DFT results

ScNiAl2, (001)-oriented slab, thickness ~13 Å, Ga replacing the outermost Al atoms | DFT (r2SCAN) (remark: doubtful: the average over energy may be far from the value at the Fermi level itself, and can even change the other way) | mean density of states in a window of roughly ±0.2 eV centred on EF: 0.544 states/eV per atom
orthorhombic ordered Hf0.5Zr0.5Mg2 (No. 71) | DFT (r2SCAN) | mean density of states in a window of roughly ±0.2 eV centred on EF: 0.958 states/eV per atom
η-AuSn4 (No. 68), +0.8% [001] uniaxial strain | hybrid DFT (HSE06) | mean density of states in a window of roughly ±0.2 eV centred on EF: 0.391 states/eV per atom | strain-induced change in total energy: 0.282 meV per atom | stress along the uniaxial loading direction (positive for tension): 0.573 GPa
cubic VReFe4 (No. 216) | WC | mean density of states in a window of roughly ±0.2 eV centred on EF: 1.606 states/eV per atom | DOS spin polarization near EF: -1.10 % | largest atomic spin magnetic moment: 1.482 μ_B
tetragonal MnSnN2 (No. 122), at the lattice parameters of ZnSnN2 | LAK | mean density of states in a window of roughly ±0.2 eV centred on EF: 0.041 states/eV per atom | DOS spin polarization near EF: 85.07 % | largest atomic spin magnetic moment: 4.353 μ_B
LaIr2GeSi (I4mm) | hybrid DFT (HSE06) | mean density of states in a window of roughly ±0.2 eV centred on EF: 0.246 states/eV per atom
cubic RuRh3(311) (No. 221), 9.1 Å thick | mBEEF | mean density of states in a window of roughly ±0.2 eV centred on EF: 1.459 states/eV per atom
orthorhombic Mn3Au5 (No. 65), under an applied pressure of 6 GPa | DFT-PBEsol | mean density of states in a window of roughly ±0.2 eV centred on EF: 0.481 states/eV per atom | DOS spin polarization near EF: -29.58 % | largest atomic spin magnetic moment: 3.918 μ_B
tetragonal Mn2NiAl3 (No. 123) | DFT-PBEsol | mean density of states in a window of roughly ±0.2 eV centred on EF: 0.494 states/eV per atom | DOS spin polarization near EF: -29.50 % | shear modulus (VRH average): 85.85 GPa | Hill Young's modulus EH: 216.4 GPa | elastic constant C11: 284.6 GPa | elastic constant C12: 79.54 GPa
delta-Pd2Al3, under an applied pressure of 3 GPa | DFT (r2SCAN) | mean density of states in a window of roughly ±0.2 eV centred on EF: 0.211 states/eV per atom
tetragonal BaIn2O2 (No. 141) | DFT (r2SCAN) | mean density of states in a window of roughly ±0.2 eV centred on EF: 0.523 states/eV per atom
tetragonal TiMnSb (No. 129), under +1.12% shear between [001] and [100] | DFT (LDA) | mean density of states in a window of roughly ±0.2 eV centred on EF: 0.537 states/eV per atom
tetragonal Cu3Si4 (No. 139) | DFT-PBEsol | mean density of states in a window of roughly ±0.2 eV centred on EF: 0.382 states/eV per atom
trigonal Cd2Al3 (No. 164) | optB86b-vdW | mean density of states in a window of roughly ±0.2 eV centred on EF: 0.381 states/eV per atom
TaVPt6 (Cmmm), +1.6% biaxial strain in the (001) plane | r2SCAN+D3(BJ) | mean density of states in a window of roughly ±0.2 eV centred on EF: 0.562 states/eV per atom | DOS spin polarization near EF: 29.18 % | largest atomic spin magnetic moment: 1.532 μ_B | strain-induced change in total energy: 12.51 meV per atom | average of the two in-plane principal stresses (tension taken as positive): 8.131 GPa
tetragonal ZrAgGe (No. 139) | hybrid DFT (HSE06) | mean density of states in a window of roughly ±0.2 eV centred on EF: 0.229 states/eV per atom
tetragonal Mo3Cr4(110) (No. 139), 4.2 Å thick | HISS | mean density of states in a window of roughly ±0.2 eV centred on EF: 0.853 states/eV per atom
Cu3Au-type CrPt3 | DFT-PBEsol | mean density of states in a window of roughly ±0.2 eV centred on EF: 1.185 states/eV per atom | mean Fermi speed: 3.252 10⁵ m/s | DOS spin polarization near EF: 56.51 % | largest atomic spin magnetic moment: 2.648 μ_B [experimental value: ordered moment = 2.88 μB (for Cr, polarized neutron diffraction)]
cubic TiMn2Ga (No. 225), ε_biax = -2.4% in the (001) plane | r2SCAN+rVV10 (remark: doubtful) | mean density of states in a window of roughly ±0.2 eV centred on EF: 0.800 states/eV per atom | mean Fermi speed: 3.579 10⁵ m/s | DOS spin polarization near EF: -14.04 % | largest atomic spin magnetic moment: 3.028 μ_B | strain-induced change in total energy: 5.334 meV per atom | average of the two in-plane principal stresses (tension taken as positive): -1.903 GPa
B2 RuAl (Pm-3m), -1.6% biaxial strain in the (110) plane | hybrid DFT (HSE06) | mean density of states in a window of roughly ±0.2 eV centred on EF: 0.602 states/eV per atom | mean Fermi speed: 6.911 10⁵ m/s | strain-induced change in total energy: 9.748 meV per atom | average of the two in-plane principal stresses (tension taken as positive): -7.585 GPa
orthorhombic V2Cu (No. 69) | rev-vdW-DF2 | mean density of states in a window of roughly ±0.2 eV centred on EF: 0.840 states/eV per atom | mean Fermi speed: 3.291 10⁵ m/s
YRhZn, (10-10)-oriented slab, ~12 Å thick, indexed on the ordered crystal's axes | DFT (r2SCAN) | mean density of states in a window of roughly ±0.2 eV centred on EF: 0.373 states/eV per atom
trigonal HfTiSe2Te2 (No. 156), ε_biax = +2% in the (0001) plane | r2SCAN+rVV10 | mean density of states in a window of roughly ±0.2 eV centred on EF: 0.240 states/eV per atom | strain-induced change in total energy: 7.097 meV per atom | average of the two in-plane principal stresses (tension taken as positive): 2.092 GPa
C54 TiGe2 (Fddd), +0.5% biaxial strain in the (010) plane | mBEEF | mean density of states in a window of roughly ±0.2 eV centred on EF: 0.352 states/eV per atom